DFT results

When TaIrSi (F-43m, No. 216) is calculated with DFT (LDA), the G_Hill is 90.48 GPa, the Young's modulus (Voigt–Reuss–Hill average) is 240.8 GPa, the elastic stiffness coefficient c11 is 324.5 GPa, the elastic stiffness coefficient c12 is 192.8 GPa and the elastic stiffness coefficient c44 is 112.0 GPa.
As measured, Ti2N (P42/mnm) has a volume of 12.37 Å³/atom (diffraction). When epsilon-dititanium nitride (P4₂/mnm, No. 136) is calculated with DFT-HSE06, the V/N is 12 Å^3/atom.
We ran DFT-r2SCAN on GdMoN₃ (C2/c, No. 15) and found that its average Gd vibrational frequency ω_av is 118 cm⁻¹, its average Mo vibrational frequency ω_av is 281 cm⁻¹ and its average N vibrational frequency ω_av is 499 cm⁻¹.
When NbMo3CN3 (P3m1) (+2.4% biaxial strain in the (0001) plane, other dimensions held) is calculated with DFT-PBEsol, the DOS within ~0.2 eV of E_F is 0.357 states/eV per atom, the ΔE vs. the undeformed cell is 26.83 meV per atom and the half-trace of the in-plane stress tensor (compression negative) is 17.32 GPa.
We ran DFT-r2SCAN on the (10-11) facet of BaEuO₂ (R-3m, No. 166) and found that its E_surf is 0.6 J/m^2.
We ran HSE06 + spin-orbit coupling on electrons as charge carriers in MgCd₃Se₄ (P-43m, No. 215) and found that its absolute Seebeck coefficient S(T = 600 K) at doping level N = 1e+18 cm⁻³ is -338 uV/K, its absolute Seebeck coefficient S(T = 600 K) at doping level N = 1e+19 cm⁻³ is -157 uV/K and its absolute Seebeck coefficient S(T = 600 K) at doping level N = 1e+20 cm⁻³ is -48 uV/K.
We ran DFT-r2SCAN on Ga₂AlSb₃ (I-4m2, No. 119) (remark: signs depend on the cell's orientation) and found that its frequency-doubling coefficient d31 is 196 pm/V.
When Li3AuO (Pm-3m) is calculated with DFT-HSE06, the theoretical bandgap is 1.0 eV.
When La₂ScZrO (P4/mmm, No. 123) is calculated with DFT-r2SCAN, the spectral extent of optical hyperbolicity is 0.00 eV and the average imaginary part of the interband relative permittivity (800–2500 nm) is 47.
When monolayer SnS on Cu(100) is calculated with r²SCAN+rVV10, the energy per unit area to separate the interface into unrelaxed slabs is 1.09 J/m^2, the vertical distance between the monolayer and the surface is 2.41 angstrom, the work function Φ of the contact is 4.61 eV and the vacuum level change (sheet-covered minus bare surface) is -0.667 eV.
We ran SevenNet-0 (machine-learned potential) on AlAgF₆ (R-3, No. 148) and found that its V/N is 13 Å^3/atom.
We ran SCAN+rVV10 on InBP₂ (P3m1, No. 156) (+0.75% equibiaxial strain in (0001)) and found that its DOS within ~0.2 eV of E_F is 0.084 states/eV per atom.
When RbSiH₅ (Ima2, No. 46) is calculated with DFT-r2SCAN, the theoretical direct gap E_g^dir is 3.08 eV.
When Cu₂ZrF₈ (I222, No. 23) is calculated with r²SCAN shifted to the HSE06 gap, the refractive index in the long-wavelength limit is 1.52, the optical permittivity ε_opt is 2.32, the real part of the complex refractive index at 589 nm is 1.53, the birefringence in the long-wavelength limit is 0.037, the birefringence value (Δn) at λ = 589 nm is 0.039 and the V_d is 73.
We ran DFT-r2SCAN on Rh₄IrZn₅ (P4/mmm, No. 123) and found that its mean atoms-in-molecules (AIM) basin volume for Rh is 16.1 Å3, its mean atoms-in-molecules (AIM) basin volume for Ir is 17.8 Å3 and its mean atoms-in-molecules (AIM) basin volume for Zn is 10.2 Å3.
When Rb₄SnO₄ (P-1, No. 2) (at T = 300 K) is calculated with DFT-r2SCAN, the phononic part of the thermal conductivity is 0.81 W m-1 K-1, the isotopically pure lattice thermal conductivity is 0.81 W m-1 K-1, the κ_L at 100 nm grain size is 0.73 W m-1 K-1, the lattice contribution to the thermal diffusivity is 0.50 mm²/s, the constant-volume heat capacity is 1.63 MJ/(m³ K) and the heat-capacity-weighted mean anharmonic linewidth relative to frequency (%) is 6.8.
When YZnIn (Imm2, No. 44) is calculated with DFT-PBEsol, the DOS within ~0.2 eV of E_F is 0.534 states/eV per atom.
We ran r²SCAN+rVV10 with HSE06 band edges on an iron-on-lanthanum substitution (Fe_La) in LaBi₃Se₆ (P2₁/m, No. 11) and found that its luminescence band width at room temperature for capture of an electron by the defect with charge 0 is 0.28 eV.
When Sc₄MgZnGa₂ (R-3m, No. 166) is calculated with DFT-r2SCAN, the V/N is 19 Å^3/atom.
When MnSbSe (P21/c) is calculated with DFT-r2SCAN, the ρλ figure of merit along the worst transport axis is 59.2 ×10⁻¹⁶ Ω m² and the transport spin polarization P_t is 100 %.
We ran r²SCAN+U on BaCu₂O₄ (P4/mnc, No. 128) (temperature: 300) and found that its phonon thermal conductivity in the c direction at room temperature from the BTE with r2SCAN+U force constants is 27.41 W m-1 K-1.
When TiNb₃S₈ (P-3m1, No. 164) (-1% equibiaxial strain in (0001)) is calculated with r²SCAN+D3(BJ), the V/N is 19 Å^3/atom.
When interstitial H in Sr2GeSe4 (Ama2) (in the growth that favours it most) is calculated with r²SCAN+rVV10 with HSE06 band edges, the defect formation energy at mid-gap is 1.45 eV.
We ran DFT-r2SCAN on Sr₂Ni₂Ir (Immm, No. 71) and found that its lightness in the CIE L*a*b* color space is 75, its CIELAB red-green coordinate a* is 1, its colour coordinate b* is 1 and its CIELAB chroma C* is 2.